According to r2SCAN+rVV10, Rb2ScSmTe4 in R-3m, #166 has a volume of 36.1 Å³ per atom.
According to r²SCAN, BiO6Sr2V in Cmc21, #36 has a volume of 16.5 Å³ per atom.
According to r2SCAN+rVV10, TaNbTe in P4/nmm has a volume of 21.5 Å³ per atom.
At the r2SCAN+rVV10 level, ClCuSTe in P21/c, #14 shows a volume of 23.9 Å³ per atom.
According to r2SCAN+rVV10, CdCl6Pt in R-3, #148 has a volume of 22.5 Å³ per atom.
According to HSE06+D3, P2S6Sn in C2, #5 has a volume of 21.7 Å³ per atom.
In experiments on ScZn12 (I4/mmm), the volume is 15.36 Å³/atom (diffraction). According to r2SCAN+rVV10, ScZn12 in I4/mmm has a volume of 14.5 Å³ per atom.
According to r2SCAN+rVV10, SbOI in Pnma has a volume of 26.9 Å³ per atom.
At the r²SCAN level, BC2Li3Ni9 in P-62m, #189 shows a volume of 9.9 Å³ per atom.
According to r²SCAN, GaMnN4Ra in I-4, #82 has a volume of 17.1 Å³ per atom.
According to PBEsol, ordered In0.5Sc0.5N in P3m1, #156 has a volume of 14.8 Å³ per atom.
According to r2SCAN+rVV10, SiN in P63/mmc has a volume of 11.6 Å³ per atom.
At the r²SCAN level, Pt4Y5 in Pnma, #62 shows a volume of 23.1 Å³ per atom.
At the r2SCAN+rVV10 level, SrOs2As2 in I4/mmm shows a volume of 19.9 Å³ per atom.
According to r2SCAN+rVV10, Ba2O5PdTi in P4/mmm, #123 has a volume of 14.0 Å³ per atom.
At the r²SCAN level, BCTh in Cmcm, #63 shows a volume of 14.7 Å³ per atom.
According to r2SCAN+U, MgMoO4V in Imma, #74 has a volume of 11.4 Å³ per atom.
At the r²SCAN level, B2BeF8 in I-42d, #122 shows a volume of 15.0 Å³ per atom.
At the r2SCAN+rVV10 level, ordered Ge0.5Si0.5Cl2 in Amm2, #38 shows a volume of 29.6 Å³ per atom.
In the lab, CuGd2O4 (I4/mmm) shows a volume of 12.75 Å³/atom (diffraction). At the PET-OMat-S (machine-learned potential) level, CuGd2O4 in I4/mmm, #139 shows a volume of 13.0 Å³ per atom.
At the r²SCAN level, Hf3KP4 in R-3m, #166 shows a volume of 20.8 Å³ per atom.
According to PBEsol, BaH6IrNa in F-43m, #216 has a volume of 12.7 Å³ per atom.
In the lab, unstrained MoP (P-6m2) shows a volume of 14.35 Å³/atom (diffraction). At the PBE level, hexagonal MoP (-1.5% uniaxial strain along [11-20]) shows a volume of 14.4 Å³ per atom.
Experimentally, InN (P63mc) has a volume of 15.39 Å³/atom (diffraction). According to PBEsol, wurtzite InN in P63mc has a volume of 15.4 Å³ per atom.